First-principles data

We ran r2SCAN with hybrid band edges on amorphous Ti0.8Er0.2O1.63N0.18 on monolayer MoS2 (remark: a learned potential made the glass; this method failed its lab check; 4f levels left out) and found that its electron injection barrier is 0.804 eV and its hole injection barrier is 1.172 eV.

We ran r2SCAN+rVV10 with HSE06 band edges on As_i in ZB InP (remark: further charges may be stable) and found that its (3+/+) charge transition level above the VBM is 0.21 eV, its (3+/+) charge transition level below the CBM is 1.21 eV, its (+/0) charge transition level above the VBM is 0.88 eV, its (+/0) charge transition level below the CBM is 0.53 eV, its (0/-) charge transition level above the VBM is 1.31 eV and its (0/-) charge transition level below the CBM is 0.11 eV.

We ran PET-OMat-S (machine-learned potential) on orthorhombic Ni3S [Cmcm, #63] (+4.5% biaxial strain in the (001) plane, other dimensions held) and found that its lowest Γ-point phonon frequency excluding acoustic modes (imaginary reported as negative) is 75.31 1/cm.

When PbSb2Te4 [R-3m] is calculated with r2SCAN+rVV10, the mean Bader charge on lead atoms is 0.70 e, the mean Bader charge on antimony atoms is 0.62 e and the mean Bader charge on tellurium atoms is -0.49 e.

We ran r2SCAN+rVV10 on orthorhombic CdMg2TeSe2 [Cmc2_1, #36] and found that its dω_max/dP is 9.3 cm-1/GPa, its Grüneisen constant of the highest-frequency vibration is 1.49, its minimum mode Grüneisen parameter γ_min (ω ≥ 50 cm-1) is -1.1 and its bulk modulus is 47 GPa.

We ran r2SCAN+rVV10 on orthorhombic Ba2Ge2Se5 [Pnma, #62] (at 600 K) and found that its lattice thermal conductivity κL in the a direction is 0.58 W/m·K, its LTC along the b-axis is 0.52 W/m·K and its c-axis lattice thermal conductivity is 0.56 W/m·K.

We ran r2SCAN meta-GGA on ScRhGa [Pnma] and found that its imaginary part of the interband dielectric function at 0.5 eV is 44, its imaginary part of the interband dielectric function at 0.75 eV is 38, its imaginary part of the interband dielectric function at 1 eV is 27, its imaginary part of the interband dielectric function at 1.25 eV is 25, its imaginary part of the interband dielectric function at 1.5 eV is 25 and its imaginary part of the interband dielectric function at 2 eV is 18.

When Ba3Ni/a-ZrO2 is calculated with r2SCAN with HSE06 band edges (remark: a learned potential made the glass; doubtful), the p-SBH is 4.39 eV.

When pyrochlore Lu2Ti2O7 [Fd-3m] is calculated with r2SCAN meta-GGA, the bandgap pressure coefficient αP is 2.5 meV/GPa, the calculated slope of Eg versus the natural logarithm of volume is -0.52 eV, the calculated derivative of the smallest direct gap with respect to ln V is -0.22 eV and the bulk modulus (K) is 211 GPa.

When Ti4RhIr3 [I4/mmm] is calculated with r2SCAN meta-GGA, the average Bader volume per Ti atom is 9.1 Å^3, the average Bader volume per Rh atom is 18.5 Å^3 and the average Bader volume per Ir atom is 21.3 Å^3.

We ran r2SCAN meta-GGA on interfacial P_Si in the graded model of SiO2 on Si(110) (0.8×10¹⁴ per cm²) (remark: a nearly equal site gives another shift; an idealized interface; this method failed its lab check) and found that its ΔE_seg (bulk Si → interface) is -0.03 eV.

When tetragonal BeAg3F5 [I4/mcm, #140] is calculated with r2SCAN meta-GGA, the formation energy relative to the convex hull is 2 meV/atom, the crystal binding energy relative to isolated atoms is 3.82 eV atom⁻¹ and the mass density is 6.32 g/cm³.

When YbBi2S4 [Pnma] is calculated with r2SCAN meta-GGA, the ΔHf is -0.96 eV atom⁻¹.

When Ba2ZnBi2 [Ibam] is calculated with r2SCAN+rVV10, the root mean square displacement (RMSD) of Ba along the crystallographic a axis at 298 K is 0.121 Å, the b-axis RMS displacement of Ba at 298 K is 0.119 Å, the rms vibrational amplitude of barium in the c direction at 298 K is 0.121 Å, the root mean square displacement (RMSD) of Zn along the crystallographic a axis at 298 K is 0.121 Å, the b-axis RMS displacement of Zn at 298 K is 0.124 Å and the rms vibrational amplitude of zinc in the c direction at 298 K is 0.120 Å.

We ran r2SCAN meta-GGA on tetragonal AlHf4Ge [P4/mcc, #124] and found that its mean Bader charge on hafnium atoms is 0.73 e, its mean Bader charge on aluminum atoms is -1.30 e and its mean Bader charge on germanium atoms is -1.63 e.

We ran r2SCAN+rVV10 on glassy Si0.79Li0.21Ox (remark: a learned potential made the glass) and found that its ρ is 2.285 g/cm³, its Young's modulus E is 63.283 GPa, its average number of nearest neighbors per cation is 3.917, its mean nearest-neighbour bond distance is 1.689 Å and its formation energy relative to the pure elements is -2.901 eV atom⁻¹.

We ran PBEsol+DMFT on tetragonal SnMnNa2Te4 [P-4, #81] and found that its maximum long-time d-shell magnetic moment in the paramagnetic phase is 4.717 μ_B and its highest instantaneous on-site magnetic moment of the d electrons is 4.748 μ_B.

Experimentally, Mg3BN3 (P63/mmc) has a volume of 12.46 Å³/atom (diffraction). When tetragonal Mg3BN3 [P4/mmm, #123] is calculated with HSE06 hybrid DFT, the volume per atom is 10.6 A^3/atom.

In the lab, Lu2O3 (Ia-3) shows a static permittivity of 12.5 (polycrystal, 298 K). We ran PBE0 on orthorhombic Lu2O3 [Amm2, #38] and found that its low-frequency dielectric constant is 9.3.

We ran r2SCAN+U on monoclinic MnFe2P3O12 [C2/c, #15] and found that its 2p-projected electron count per O site in the occupied bands is 5.1 and its centre of gravity of the occupied O 2p states with respect to the top of the valence band is -3.14 eV.

When LiCr2SbO6 [R3] is calculated with r2SCAN+U, the formation energy relative to the convex hull is 66 meV/atom, the mass density is 5.31 g/cm³ and the heat of formation with spin-orbit effects included is -2.107 eV atom⁻¹.

We ran r2SCAN meta-GGA on orthorhombic Ru3W [Pmmn, #59] and found that its lightness (L*) is 83, its a* coordinate in CIELAB color space is 1, its yellowness (b*) is -1 and its chroma (C*ab) is 1.

We ran r2SCAN meta-GGA on tetragonal Ga5Ba2Ge3 [P-4m2, #115] and found that its average Bader volume per Ba atom is 26.2 Å^3, its average Bader volume per Ga atom is 21.4 Å^3 and its average Bader volume per Ge atom is 23.3 Å^3.

We ran HSE06 hybrid DFT on monoclinic BaSiS3 [C2/m, #12] (on the lattice of BaSiSe3) and found that its average nearest-neighbor distance is 2.338 Å and its average distance from the S site to the atoms in its nearest-neighbour shell is 2.138 Å.

When monoclinic Bi2Ga2In3 [C2/m, #12] is calculated with r2SCAN+rVV10, the Ga-site Vzz is -7.20 ×10²¹ V/m², the electric field gradient asymmetry η at the gallium nucleus is 0.31, the absolute value of eQV_zz/h at the gallium nucleus is 29.8 MHz, the frequency of the uppermost Ga NQR line is 15.1 MHz, the Bi-site Vzz is -9.57 ×10²¹ V/m² and the electric field gradient asymmetry η at the bismuth nucleus is 0.96.

When tetragonal Rh3MgLa2Si4 [P-4m2, #115] is calculated with r2SCAN meta-GGA, the average Bader volume per La atom is 20.8 Å^3, the average Bader volume per Mg atom is 5.8 Å^3, the average Bader volume per Rh atom is 21.8 Å^3 and the average Bader volume per Si atom is 17.9 Å^3.

We ran r2SCAN meta-GGA on hexagonal Rh3HoB2 [P6/mmm, #191] and found that its real part ε1 of the complex permittivity for 633 nm light is -2.2 and its Im(ε) at 633 nm is 16.

We ran HSE06 hybrid DFT on Vac_Ge-Bi_Ge in diamond-cubic Ge and found that its binding energy (Fermi energy at the valence band edge, positive = bound) is 1.31 eV, its binding energy (Fermi energy at mid-gap, positive = bound) is 1.63 eV, its binding energy (Fermi energy at the conduction band edge, positive = bound) is 1.99 eV and its binding energy (neutral pair from neutral constituents, positive = bound) is 2.06 eV.

When TiIrIn [C2/m] is calculated with r2SCAN meta-GGA (remark: elastically unstable), the stiffness coefficient c46 is 1.6 GPa.

We ran r2SCAN meta-GGA on CoCrO3 [R-3] and found that its magnetic moment is 0.00 μ_B/atom.

We ran r2SCAN meta-GGA on tetragonal AuPd2Ca5 [I4/mcm, #140] and found that its average Bader volume per Ca atom is 16.6 Å^3, its average Bader volume per Pd atom is 36.9 Å^3 and its average Bader volume per Au atom is 54.0 Å^3.

We ran r2SCAN meta-GGA on orthorhombic MnY3C3 [Cmcm, #63] and found that its G-modulus is 66 GPa.